Simulation summary

formula  symmetry  case  theory  remark  computed band gap [eV]  observed
Ni3Rh4Ir  C2/m  -  DFT (r2SCAN)  -  0.0  -
germanium (Ge)  P4$_3$2$_1$2  -  hybrid DFT (HSE06)  -  0.9  -
MgCd2ZnTe4  I-4  -  r²SCAN+rVV10  -  1.8  -
BiSe  C2/m  -  HSE06+D3  -  0.0  -
ZrRe2  P63/mmc  -  DFT-PBEsol  -  0.0  band gap 0 eV (C14, a metal, no gap)
1T-HfS2  P-3m1  -  HSEsol  -  1.9  band gap 1.9 eV
AlFeH$_6$Na  P312  -  B3LYP  -  3.5  -
AgCu$_3$  P6$_3$/mmc  -  hybrid DFT (HSE06)  -  0.0  -
Na2Mn2GeS6  C2/m  -  hybrid DFT (HSE06)  -  1.8  -
Se$_5$Ta  Cmcm  +1% equibiaxial strain in (100), other strain components zero  HSE06+D3(BJ)  -  0.0  -
SrLa2Cu6  P6/mmm  (10-10) surface, 12.8 Å film  HSEsol  -  0.0  -
HgMgS (Hg fraction 0.255)  F$\bar{4}$3m  random alloy  hybrid DFT (HSE06)  -  2.8  -
SSb$_2$Sn$_2$Te$_4$  P$\bar{3}$m1  -  hybrid DFT (HSE06)  -  0.3  -
AsBaGeRh$_2$  I4mm  +1.5% equibiaxial strain in (001)  hybrid DFT (HSE06)  -  0.0  -
CrCu$_3$  Fm$\bar{3}$m  -  hybrid DFT (HSE06)  not the ground state  0.0  -
zinc-blende boron monophosphide  -  uniaxial ε_[110] = +2%, ε$_⊥$ = 0  hybrid DFT (HSE06)  -  1.8  unstrained BP (adamantine, F-43m): band gap 2.0 eV (300 K)
Ag$_2$As$_2$LaSr  P$\bar{3}$m1  -  hybrid DFT (HSE06)  -  0.0  -
Se$_3$Sr$_2$  I4$_1$md  pressure: 2 GPa  hybrid DFT (HSE06)  -  1.2  -
CGaLaTi$_2$  P4/mmm  -  hybrid DFT (HSE06)  -  0.0  -
YScAl6  P-6m2  -  PBEsol+SOC  -  0.0  -
KDyTe2  R-3m  -  optB86b-vdW  4f levels left out  1.2  -
Bi$_3$S$_6$Si  Cmc2$_1$  -  r²SCAN+rVV10  -  0.0  -
BaIn$_2$O$_4$  P6$_3$22  -  HISS+SOC  -  3.5  BaIn2O4 (monoclinic, P21/c): band gap 2.8 eV (powder, diffuse reflectance)
aluminium orthophosphate (AlPO$_4$)  P4/m  -  hybrid DFT (HSE06)  -  6.2  AlPO4 (phase not stated): optical gap 8.1 eV